{"compound": "In3Pd on amorphous HfO2", "method": "r²SCAN", "remark": "a learned potential made the glass; this method failed a lab check: effective work function on HfO₂", "effective work function [eV]": 4.065}
{"compound": "B1 Ni2", "space_group": "P63/mmc", "observed": "B1 Ni2 (I4/mcm): volume = 8.82 Å³/atom (diffraction)", "method": "PET-OMat-S (machine-learned potential)", "volume [Å³ per atom]": 9}
{"compound": "cubic Sc2O3", "system": "interstitial ruthenium", "method": "HSE06", "remark": "further charges may be stable", "transition level above valence band (+1/0) [eV]": 4.64, "transition level below conduction band (+1/0) [eV]": 1.08}
{"compound": "La2 O5 Si1", "space_group": "C2/c", "method": "r²SCAN", "rms displacement along one axis at 298 K (La) [Å]": 0.081, "rms displacement along one axis at 298 K (Si) [Å]": 0.073, "rms displacement along one axis at 298 K (O) [Å]": 0.103}
{"compound": "Nd1 Pd3 S4", "space_group": "Pm-3n", "method": "r²SCAN", "colour CIELAB (L*)": 69, "colour CIELAB (a*)": 4, "colour CIELAB (b*)": 2, "colour CIELAB (C*)": 5}
{"compound": "In4 La1 Sr1", "space_group": "Imm2", "method": "r²SCAN", "electrons per atom (filled shells, La 5d)": 2.2, "band centre from the Fermi level (filled shells, La 5d) [eV]": -1.81, "electrons per atom (filled shells, La 4f)": 0.1, "band centre from the Fermi level (filled shells, La 4f) [eV]": -1.26, "electrons per atom (filled shells, In 5s)": 1.1, "band centre from the Fermi level (filled shells, In 5s) [eV]": -5.79}
{"compound": "H4 Mg1 Na2", "space_group": "I41/acd", "method": "r²SCAN", "highest phonon frequency [cm-1]": 1555}
{"compound": "InSiS3", "space_group": "P-31m", "method": "HSE06", "volume [Å³ per atom]": 25}
{"compound": "At2I", "space_group": "C2", "method": "rVV10", "mean electron mass [electron masses]": 0.64}
{"compound": "C2H2BrN3Zn", "space_group": "P21/c", "system": "electrons in the conduction band", "method": "r²SCAN+SOC", "Seebeck coefficient at 900 K (doping 1e+18 per cm³) [μV/K]": -778, "Seebeck coefficient at 900 K (doping 1e+19 per cm³) [μV/K]": -580, "Seebeck coefficient at 900 K (doping 1e+20 per cm³) [μV/K]": -381, "Seebeck coefficient at 900 K (doping 1e+21 per cm³) [μV/K]": -180}
{"compound": "Au2 B1 P1 Pd6", "space_group": "R-3", "method": "r²SCAN", "energy of formation [eV per atom]": -0.3}
{"compound": "Ca1 Mn1 O8 P2", "space_group": "C2/m", "method": "r²SCAN+U", "energy of formation [eV per atom]": -2.6}
{"compound": "In1 La1 Te2", "space_group": "Amm2", "method": "r²SCAN", "volume [Å³ per atom]": 32}
{"compound": "Cu1 Ga1 Mg2 S4", "space_group": "I-42m", "method": "r²SCAN", "shear modulus [GPa]": 27, "Young's modulus [GPa]": 71}
{"compound": "Ba1 Se2", "space_group": "C2/c", "system": "fluorine at the selenium position", "method": "HSE06", "transition level above valence band (+1/0) [eV]": 0.45, "transition level below conduction band (+1/0) [eV]": 1.19, "transition level above valence band (0/-1) [eV]": 0.61, "transition level below conduction band (0/-1) [eV]": 1.03}
{"compound": "Ce1 Cs2 F6 Rb1", "space_group": "P21/c", "method": "r²SCAN+U", "energy above hull [meV/atom]": 5, "density [g/cm³]": 4.24}
{"compound": "Pd1 Rh1 Se4", "space_group": "P2/m", "method": "r²SCAN", "plasma energy [eV]": 3.7, "root mean square Fermi speed [×10⁶ m/s]": 0.65, "states of both spins at Fermi level [per eV per atom]": 0.25, "electron phonon coupling lambda": 0.27, "transport electron phonon coupling": 0.29, "phonon energy below which half of the transport coupling lies [meV]": 14}
{"compound": "Cr1 Fe1 P2", "space_group": "Pmn21", "method": "r²SCAN", "site moments (Cr) [μB]": 1.88, "site moments (Fe) [μB]": 1.39}
{"compound": "Ba2CmWO6", "space_group": "C2/m", "method": "r²SCAN+U", "hole mass (along b) [m_e]": 1.1, "hole mass (along c) [m_e]": 1.3}
{"compound": "ordered W0.5Mo0.5Si", "space_group": "P4mm", "system": "(1 1 0) face, 8.9 Å film", "method": "r²SCAN", "density of states within about 0.2 eV of the Fermi level [states/eV per atom]": 0.449}
{"compound": "C22H30MgN4O12", "space_group": "P-1", "method": "r²SCAN+rVV10", "energy of formation [eV per atom]": -0.6}
{"compound": "La4IrPd", "space_group": "P21/m", "method": "r²SCAN", "plasma frequency [eV]": 3.05, "rms Fermi velocity [×10⁵ m/s]": 3.22, "resistivity times mean free path [×10⁻¹⁶ Ω m²]": 18.3, "lowest plasma frequency [eV]": 2.69, "highest plasma frequency [eV]": 3.39, "resistivity times mean free path along best axis [×10⁻¹⁶ Ω m²]": 15.0}
{"compound": "F5 Pd1 Zn1", "space_group": "C2/c", "method": "r²SCAN", "gap slope with pressure [meV/GPa]": 34.3, "calculated gap slope with log volume [eV]": -0.72, "calculated least direct gap slope with log volume [eV]": -0.31, "log moment slope with log volume": 0.30, "hydrostatic bulk modulus [GPa]": 21.0}
{"compound": "C24H26Cd2N4O10", "space_group": "P-1", "method": "r²SCAN+rVV10", "nearest neighbours (H–O) [Å]": 0.97, "nearest neighbours (N–H) [Å]": 1.03, "nearest neighbours (H–C) [Å]": 1.08, "nearest neighbours (C–O) [Å]": 1.25, "nearest neighbours (N–C) [Å]": 1.33, "nearest neighbours (C–C) [Å]": 1.38}